Calculated properties

crystal  space group  experiment  theory  result
Rb2AuNbS4  P21/m  -  an optimally tuned hybrid with spin-orbit coupling  computed energy gap 2.87 eV
orthorhombic SrSnO₃  #62  volume 13.13 Å³/atom (diffraction)  GGA-PBE  average volume per atom 13.7 Å3/atom